First-principles data

Calculations on In4Sb3Bi (space group P-43m) (+1.5% biaxial strain in the (001) plane) with BEEF-vdW yield an average volume per atom of 39.0 Å^3/atom.
In the lab, MgNiFe4O8 (alloy, Fd-3m) shows a saturation moment per atom of 0.2132 μB (nanostructure, 5 K, SQUID saturation magnetization). Calculations on monoclinic MgNiFe4O8 (space group C2/m) with r2SCAN+U yield a spontaneous magnetization of 0.16 T.
Calculations on the (221) surface of epsilon-FeSi (space group P213) with r2SCAN meta-GGA yield a surface formation energy of 2.26 J/m2.
Calculations on a H interstitial defect complexed with a H interstitial defect in rhombohedral LaAlO3 with HSE06 hybrid DFT yield an E_b (isolated defects minus complex) for neutral defects of 4.01 eV.
Calculations on MgHgS2 (space group Pmmn) with DFT (PBEsol) yield a lowest optical phonon frequency at Γ (imaginary shown as negative) of 20.65 1/cm.
With r2SCAN+rVV10, we obtain for tetragonal Y4SiSb2 (space group I-42d) a number of 4d electrons per yttrium atom in filled states of 2.1, a centroid of the occupied Y 4d PDOS (E_F = 0) of -2.41 eV, a number of 3p electrons per silicon atom in filled states of 3.2, a centroid of the occupied Si 3p PDOS (E_F = 0) of -2.11 eV, a number of 5s electrons per antimony atom in filled states of 1.5 and a centroid of the occupied Sb 5s PDOS (E_F = 0) of -9.89 eV.
Calculations on holes in monoclinic BaSe2F10 (space group C2/c) with HSE06 + SOC yield a thermopower S with 1e+18 carriers/cm³ at 900 K of 818 uV/K, a thermopower S with 1e+19 carriers/cm³ at 900 K of 620 uV/K, a thermopower S with 1e+20 carriers/cm³ at 900 K of 421 uV/K and a thermopower S with 1e+21 carriers/cm³ at 900 K of 220 uV/K.
Calculations on monoclinic C8H12BrN3O3S (space group P21) with r2SCAN+rVV10 yield a minimum hydrogen–bromine bond distance d_min of 2.23 Å.
Calculations on the (10-11) surface of rhombohedral NaY2F7 (space group R-3m) with r2SCAN meta-GGA yield a surface formation energy of 0.51 J/m2.
With r2SCAN with HSE06 band edges, we obtain for a Si vacancy in cubic Fe2TiSi (space group Fm-3m) (Δμ at the growth limit of lowest defect ΔH_f) (remark: further charges may be stable) a formation energy (charge -4, Fermi level at VBM) of 7.48 eV.
Calculations on a random alloy of Ti0.75Ir0.25O2 (space group P42/mnm) with r2SCAN meta-GGA yield a crystal density of 6.11 g/cm³ and a V/V_Vegard − 1 of 0.5 %.
With r2SCAN meta-GGA, we obtain for apatite-type Ba5Os3O15Cl (300 K) a 50% quantile of the κ_L-weighted phonon frequency distribution for a 100 nm grain size of 32 1/cm and a 90% quantile of the κ_L-weighted phonon frequency distribution for a 100 nm grain size of 164 1/cm.
Calculations on tetragonal BaSrPb (space group P4/nmm) with DFT (PBEsol) yield a lowest optical phonon frequency at Γ (imaginary shown as negative) of 33.19 1/cm.
With r2SCAN+rVV10, we obtain for 1L PtS2 supported on Ca2N (remark: the sheet didn't stay whole) an ideal work of separation (unrelaxed) of 2.34 J/m2, an interlayer distance of 2.23 Å, a WF of the contact of 3.61 eV and a change in vacuum level upon adsorption of the 2D material of 1.45 eV.
Calculations on Fe8Si (space group I4/mmm) with r2SCAN meta-GGA yield an average DOS within approximately ±0.2 eV of the Fermi level of 0.759 states/eV per atom, a near-E_F spin polarization of -52.04 % and a largest single-site spin moment (m_max) of 2.400 μB.
With r2SCAN+rVV10, we obtain for Ba2SrCaSe4 (space group P2/m) a maximum phonon frequency of 217 1/cm, a zone-center wavenumber ν_LO of the highest longitudinal mode of 217 1/cm, an average phonon frequency of 115 1/cm, a Θ_D from the first moment of the phonon DOS of 221 K, a largest gap in the vibrational density of states (VDOS) of 0 1/cm and a zero-point energy correction of 21.4 meV/atom.
Calculations on monoclinic MoIrNi (space group P21/m) ((001) biaxial strain, ε = -1%) with r2SCAN meta-GGA yield an average DOS within approximately ±0.2 eV of the Fermi level of 0.722 states/eV per atom, a strain energy of 3.516 meV/atom and a mean in-plane normal stress in the tension-positive convention of -4.266 GPa.
With r2SCAN meta-GGA, we obtain for hexagonal SmCuPb (space group P63/mmc) an intraband plasma frequency of 2.78 eV, a r.m.s. Fermi speed of 5.14 ×10⁵ m/s, a ρλ of 35.2 ×10⁻¹⁶ Ω m², a ħω_p,min of 2.00 eV, a largest principal plasma frequency of 3.09 eV and an electrical resistivity times electron mean free path (ρ·λ) for transport along the best axis of 30.6 ×10⁻¹⁶ Ω m².
Calculations on orthorhombic LaMn2Si2N (space group Cmmm) (+0.5% strain applied along the [100] axis) with OFR2 yield a magnetic moment of 0.00 μB/atom.
With r2SCAN + SOC, we obtain for holes in brannerite-type CdV2O6 (space group C2/m) a maximum S²σ/τ at 300 K for abs(S) ≥ 100 μV/K of 15 ×10¹⁰ W/(m K² s).
Calculations on tetragonal CaLu2Ru (space group P4/mmm) with DFT-LDA yield an average DOS within approximately ±0.2 eV of the Fermi level of 0.679 states/eV per atom.
Calculations on orthorhombic KSmF4 (space group Pnma) (300 K) with r2SCAN meta-GGA yield a lattice thermal conductivity κ_L in the a direction of 2.7 W/mK, a LTC along the b-axis of 4.3 W/mK and a lattice thermal conductivity along [001] of 1.7 W/mK.
Calculations on orthorhombic ZrPtIn2 (space group Cmcm) with r2SCAN meta-GGA yield a 4d-projected local density of states at the Fermi level per eV per zirconium atom of 0.77, a 5d-projected local density of states at the Fermi level per eV per platinum atom of 0.16, a 5s-projected local density of states at the Fermi level per eV per indium atom of 0.017 and a 5p-projected local density of states at the Fermi level per eV per indium atom of 0.13.
Calculations on orthorhombic C14H12InN5O8 (space group Aea2) with HSE06 hybrid DFT yield a calculated band gap of 4.29 eV.